| Formula | Space group | Case | experimental value | Theory | Volume [Å³ per atom] |
|---|---|---|---|---|---|
| Na2K3Br5 | C2/m | - | - | GAM | 34 |
| ordered GaTe0.5S0.5 | P3m1, #156 | P3m1 order with 17% unlike pairs | - | r2SCAN+D3(BJ) | 26 |
| Mg4MnPd15 | P4/mmm | - | - | r²SCAN | 15 |
| cubic Cs2NaAlF6 | - | - | Cs2NaAlF6 (R-3m): volume 16.46 Å³/atom (diffraction) | PET-OMat-S (machine-learned potential) | 17 |
| Co4 Lu1 Y3 | Cm, #8 | at 2.5 GPa | - | PET-MAD-S 1.6 (machine-learned potential) | 19 |
| Ag2 Cl6 La1 Na1 | R-3, #148 | - | - | r2SCAN+rVV10 | 26 |
| Rb6PbBr8 | R-3 | - | - | r2SCAN+rVV10 | 38 |
| B2 Ba3 O12 Ti3 | P-62m, #189 | +0.8% biaxial strain in the (0001) plane | unstrained B2 Ba3 O12 Ti3 (P-62m): volume 13.03 Å³/atom (diffraction) | PBEsol | 13 |